Calculated properties

[r2SCAN] BiNiIO6 in P-31c, at 300 K: a-axis phonon thermal conductivity κ_ph = 5.0 W/(m K), κ_ph ∥ b = 5.0 W/(m K), lattice thermal conductivity along the c axis = 4.3 W/(m K)
[r2SCAN] Rh14IrZn in Amm2: heat of formation = 0.0 eV atom⁻¹
[r2SCAN+U+rVV10] Rb2NaNiBr6 in R-3m: electric field gradient V_zz at Br = 25.1 ×10²¹ V/m², (V_xx − V_yy)/V_zz at the Br site = 0.01, magnitude of the Br quadrupole coupling constant = 187 MHz, maximum bromine nuclear quadrupole resonance (NQR) frequency = 93.6 MHz
[r2SCAN+rVV10] Sr4Au2Bi5 in P2/m: daylight transmittance of a 10 nm film = 36 %, spectral extent of optical hyperbolicity = 0.00 eV, interband ε_2 averaged over 800–2500 nm = 28
[r2SCAN+rVV10] ordered In0.5Ga1.5Se3 in P3_1: heat of formation = -0.7 eV atom⁻¹
[r2SCAN+rVV10] AgIn3P2Te2 in P-4m2, (114) surface, ending in In over PTe: tensile surface stress τ averaged over in-plane directions = 0.6 N/m
[HSE06 + SOC] SrCaCr2O8 in I-4m2, free holes (remark: The holes are so heavy that they may hop rather than move in bands, which the calculation assumes): Seebeck coefficient at room temperature and a carrier concentration of 1e+18 cm⁻³ = 740 μV/K, Seebeck coefficient at room temperature and a carrier concentration of 1e+19 cm⁻³ = 542 μV/K, Seebeck coefficient at room temperature and a carrier concentration of 1e+20 cm⁻³ = 347 μV/K, Seebeck coefficient at room temperature and a carrier concentration of 1e+21 cm⁻³ = 176 μV/K
[r2SCAN+U] Ca8Mn5Ti3O24 in P4/mmm: average Ca Bader charge = 1.64 e, average Mn Bader charge = 2.05 e, average Ti Bader charge = 2.38 e, average O Bader charge = -1.27 e
[r2SCAN] (10-1) BiIrO4 surface in P2_1/c, Bi-terminated, with IrO beneath: surface energy = 1.0 J m-2
[r2SCAN+rVV10 shifted to the HSE06 gap] Na2MgZr2Se6 in C2/m: calculated optical absorption onset relative to E_g = 0.67 eV, direct-transition absorption onset at α = 10 × 10⁴ cm⁻¹ = 2.51 eV, direct absorption coefficient at 589 nm = 0.00 per μm, maximum theoretical PV efficiency for a 0.5-micrometer-thick absorber (direct absorption only) = 10.0 %
[HSE06 + SOC] Sr3WN4 in Pmn2_1, free holes: peak τ-scaled power factor σS²/τ at room temperature = 8.3 ×10¹⁰ W/(m K² s), peak τ-scaled power factor σS²/τ at 600 K = 20 ×10¹⁰ W/(m K² s), peak τ-scaled power factor σS²/τ at 900 K = 24 ×10¹⁰ W/(m K² s)
[r2SCAN+rVV10] film of PbTe(100) (Fm-3m) on NdN(100) (Fm-3m): work of separation = 0.680 J m-2, shortest nearest-neighbor distance across the interface = 2.34 Å, interfacial dipole = 0.970 eV
[GFN1-xTB (tight binding)] B5N4Sb in Imm2: atomic volume = 8 Å³/atom
[r2SCAN] Ba3Zn2In3 in Cmcm: imaginary part of the interband dielectric function at 0.5 eV = 63, imaginary part of the interband dielectric function at 0.75 eV = 26, imaginary part of the interband dielectric function at 1 eV = 22, imaginary part of the interband dielectric function at 1.25 eV = 22, imaginary part of the interband dielectric function at 1.5 eV = 19, imaginary part of the interband dielectric function at 2 eV = 19
[rVV10] UCuGe in P-6m2: D(E) averaged from about 0.2 eV below to about 0.2 eV above E_F = 1.924 states/eV per atom, Fermi-surface average of v_F = 0.879 10⁵ m/s, spin polarisation near the Fermi level = 79.28 %, maximum site-projected spin moment = 2.290 μB
[r2SCAN] NaAu4Ga2 in P21/c: mass per unit volume = 12.31 g/cm3, energy relative to competing phases = -6 meV per atom, cohesive energy = 3.22 eV atom⁻¹, DOS at E_F = 0.20 per eV per atom
[r2SCAN] VRhGa in P6_3/mmc: ε_1 at 633 nm = -3.2, imaginary part of the dielectric constant at a wavelength of 633 nm = 33
[r2SCAN] Ca2Ni3Ge2 in C2/m: intraband plasma frequency = 3.28 eV, root-mean-square Fermi velocity = 4.05 ×10⁵ m/s, ρ_0λ product = 20.6 ×10⁻¹⁶ Ω m², minimum plasma energy ħω_p = 1.13 eV, Drude plasma energy (maximum over directions) = 4.59 eV, product of resistivity and electron mean free path along the most favourable axis = 11.4 ×10⁻¹⁶ Ω m²
[r2SCAN] TiNi2Zn in P4/mmm: magnitude of the Ni quadrupole coupling constant = 4.58 MHz, maximum nickel nuclear quadrupole resonance (NQR) frequency = 2.29 MHz, electric field gradient V_zz at Zn = -2.55 ×10²¹ V/m², (V_xx − V_yy)/V_zz at the Zn site = 0.00, magnitude of the Zn quadrupole coupling constant = 7.53 MHz, maximum zinc nuclear quadrupole resonance (NQR) frequency = 2.26 MHz
[rigid-ion Morse (force field)] orthorhombic perovskite MgTiO3 in Pnma: atomic volume = 10 Å³/atom; vs experimental value: MgTiO3 (R-3): volume 10.25 Å³/atom (diffraction)
[r2SCAN] VWPd6 in P-6m2: V 3d partial density of states at the Fermi level per eV per V atom = 1.14, W 5d partial density of states at the Fermi level per eV per W atom = 1.08, Pd 4d partial density of states at the Fermi level per eV per Pd atom = 0.21
[r2SCAN] cadmium germanium nitride in I-42d, at 600 K: 100 × F_cubic/F_harmonic at classical thermal displacements = 21, four-phonon percentage of the total scattering rate of heat-carrying phonons = 10, coherence contribution to lattice thermal conductivity in percent = 2
[r2SCAN] Pd2CuSn in P4/mmm: 4d orbital population per Pd atom (occupied states) = 9.4, palladium 4d band centre (filled states only, Fermi level at zero) = -3.46 eV, 3d orbital population per Cu atom (occupied states) = 9.8, copper 3d band centre (filled states only, Fermi level at zero) = -2.81 eV, 5s orbital population per Sn atom (occupied states) = 1.4, tin 5s band centre (filled states only, Fermi level at zero) = -8.22 eV
[r2SCAN] Y3Ir3Ga in Cmcm: imaginary part of the interband dielectric function at 0.5 eV = 62, imaginary part of the interband dielectric function at 0.75 eV = 47, imaginary part of the interband dielectric function at 1 eV = 34, imaginary part of the interband dielectric function at 1.25 eV = 29, imaginary part of the interband dielectric function at 1.5 eV = 26, imaginary part of the interband dielectric function at 2 eV = 16